Simulation summary

BeMnO2 (Pna2_1) | r²SCAN+U | maximum local magnetic moment: 4.00 μB | μ_0M: 0.00 T | min(E_non-FM) − E_FM: -151 meV per magnetic atom
CoFe2SnO6 (R3) | r²SCAN+U | maximum local magnetic moment: 3.94 μB | μ_0M: 0.32 T | min(E_non-FM) − E_FM: -119 meV per magnetic atom
CuNiMn6O12 (P1) | r²SCAN | maximum local magnetic moment: 3.79 μB | μ_0M: 0.03 T | magnitude of the spin polarisation P at the Fermi energy: 4 % | min(E_non-FM) − E_FM: -47 meV per magnetic atom
ilmenite NiTiO3 (R-3) | r²SCAN+rVV10 | maximum local magnetic moment: 1.62 μB | μ_0M: 0.00 T | min(E_non-FM) − E_FM: -5 meV per magnetic atom; vs experiment: ordered moment 2.2 μB (trigonal, for Ni, 4.2 K), saturation moment per atom 0.446 μB (in a saturating field, 1.5 K, pulsed-field magnetisation)
Eu4Cl7F (Pmn21) | r²SCAN+rVV10 | maximum local magnetic moment: 6.81 μB | μ_0M: 1.18 T | min(E_non-FM) − E_FM: 2 meV per magnetic atom
YGa (Cmcm) | r²SCAN+rVV10 | maximum local magnetic moment: 0.10 μB | μ_0M: 0.06 T | magnitude of the spin polarisation P at the Fermi energy: 42 % | min(E_non-FM) − E_FM: 11 meV per magnetic atom
MnWO4 (F-43m) | PBE | maximum local magnetic moment: 3.83 μB | μ_0M: 0.00 T | min(E_non-FM) − E_FM: -27.2 meV per magnetic atom; vs experiment: MnWO4 (P2/c): ordered moment 4.42 μB (for Mn)
BaCoSiO4 (Cc) | r²SCAN+U | maximum local magnetic moment: 2.49 μB | μ_0M: 0.00 T | min(E_non-FM) − E_FM: -1 meV per magnetic atom
Mn7Rh3 (I41md) | r²SCAN | maximum local magnetic moment: 3.81 μB | μ_0M: 0.00 T | magnitude of the spin polarisation P at the Fermi energy: 0.0 % | min(E_non-FM) − E_FM: -363 meV per magnetic atom
MnNiGaSb (P3m1) | r²SCAN+rVV10 | maximum local magnetic moment: 3.70 μB | μ_0M: 0.00 T | magnitude of the spin polarisation P at the Fermi energy: 0.0 % | min(E_non-FM) − E_FM: -82.9 meV per magnetic atom
Ag3Co2F7 (P1) | r²SCAN+U | maximum local magnetic moment: 2.62 μB | μ_0M: 0.00 T | min(E_non-FM) − E_FM: -6 meV per magnetic atom
Co8Ni3Cu3 (P4/mmm) | r²SCAN (remark: the magnetic order is undecided) | maximum local magnetic moment: 2.00 μB | μ_0M: 0.00 T | magnitude of the spin polarisation P at the Fermi energy: 0.0 % | min(E_non-FM) − E_FM: 0.0 meV per magnetic atom
RbCoO2 (C222) | r²SCAN+U | maximum local magnetic moment: 2.76 μB | μ_0M: 0.13 T | min(E_non-FM) − E_FM: -245.5 meV per magnetic atom
NaMn2F6 (Cmmm) | r²SCAN+U | maximum local magnetic moment: 4.20 μB | μ_0M: 0.00 T | min(E_non-FM) − E_FM: -9 meV per magnetic atom
CeCuSn (P63mc) | r²SCAN | maximum local magnetic moment: 1.03 μB | μ_0M: 0.00 T | magnitude of the spin polarisation P at the Fermi energy: 0.0 % | min(E_non-FM) − E_FM: -1 meV per magnetic atom; vs experiment: saturation moment per atom 0.3333 μB (in a saturating field, 5 K, VSM magnetisation at 80 kOe)
Sr2NiO3 (Cmcm) | r²SCAN | maximum local magnetic moment: 1.42 μB | μ_0M: 0.00 T | min(E_non-FM) − E_FM: -32 meV per magnetic atom
Mn3As2 (Pn-3m) | r²SCAN | maximum local magnetic moment: 4.00 μB | μ_0M: 0.00 T | min(E_non-FM) − E_FM: -364 meV per magnetic atom; vs experiment: Mn3As2 (C2/m): ordered moment 4.48 μB (for Mn, give or take 0.13, the largest of four Mn sites, at 3 K, by neutron diffraction, on a powder), net moment 0.198 μB/atom (in a field of 10 kOe, at a low temperature, by magnetometry, on a powder)
NaNiF4 (C2) | r²SCAN+U | maximum local magnetic moment: 1.74 μB | min(E_non-FM) − E_FM: -2 meV per magnetic atom
NaCdMoF6 (P-31c) | r²SCAN+U (remark: the magnetic order is undecided) | maximum local magnetic moment: 1.76 μB | μ_0M: 0.28 T | min(E_non-FM) − E_FM: 0.0 meV per magnetic atom
YScGe (R3m) | r²SCAN | maximum local magnetic moment: 0.04 μB | μ_0M: 0.02 T | magnitude of the spin polarisation P at the Fermi energy: 54 % | min(E_non-FM) − E_FM: 10 meV per magnetic atom
Li2MnF4 (C2/m) | r²SCAN+U | maximum local magnetic moment: 4.28 μB | μ_0M: 0.00 T | min(E_non-FM) − E_FM: -7 meV per magnetic atom
BaAgF6 (P-1) | r²SCAN | maximum local magnetic moment: 0.38 μB | μ_0M: 0.00 T | min(E_non-FM) − E_FM: -4 meV per magnetic atom
Y2MgZrSb2 (P-4m2) | r²SCAN | maximum local magnetic moment: 0.44 μB | μ_0M: 0.00 T | magnitude of the spin polarisation P at the Fermi energy: 0.0 % | min(E_non-FM) − E_FM: -24.6 meV per magnetic atom
Li2MnSiO4 (I-4) | r²SCAN+U | maximum local magnetic moment: 4.03 μB | μ_0M: 0.00 T | min(E_non-FM) − E_FM: -4 meV per magnetic atom
Gd2NiAu (Amm2) | r²SCAN | maximum local magnetic moment: 7.17 μB | μ_0M: 1.92 T | magnitude of the spin polarisation P at the Fermi energy: 7 % | min(E_non-FM) − E_FM: 6 meV per magnetic atom
Li4Ag2F11 (P-1) | r²SCAN (remark: the magnetic order is undecided) | maximum local magnetic moment: 0.20 μB | μ_0M: 0.06 T | min(E_non-FM) − E_FM: 0.0 meV per magnetic atom
ZnFe6O7 (P-6) | r²SCAN+U | maximum local magnetic moment: 3.31 μB | μ_0M: 0.00 T | min(E_non-FM) − E_FM: -50 meV per magnetic atom
AlCrF5 (C2/c) | r²SCAN+U | maximum local magnetic moment: 3.10 μB | μ_0M: 0.55 T
NdMnGe (P4/nmm) | r²SCAN (remark: 4f moments left out) | maximum local magnetic moment: 3.90 μB | μ_0M: 0.00 T | magnitude of the spin polarisation P at the Fermi energy: 0.0 % | min(E_non-FM) − E_FM: -171 meV per magnetic atom; vs experiment: ordered moment 3.17 μB (for Mn, 2 K, neutron powder diffraction)
Mn2TiO6 (P1) | r²SCAN+rVV10 | maximum local magnetic moment: 2.43 μB | μ_0M: 0.00 T | min(E_non-FM) − E_FM: -23 meV per magnetic atom
RbMnZrF7 (Cmcm) | PBE | maximum local magnetic moment: 4.24 μB | μ_0M: 0.00 T | min(E_non-FM) − E_FM: -1 meV per magnetic atom
LiCrTe2 (P-3m1) | PBE | maximum local magnetic moment: 3.04 μB | μ_0M: 0.00 T | min(E_non-FM) − E_FM: -1 meV per magnetic atom; vs experiment: ordered moment 3.09 μB (for Cr, 1.8 K, neutron powder diffraction)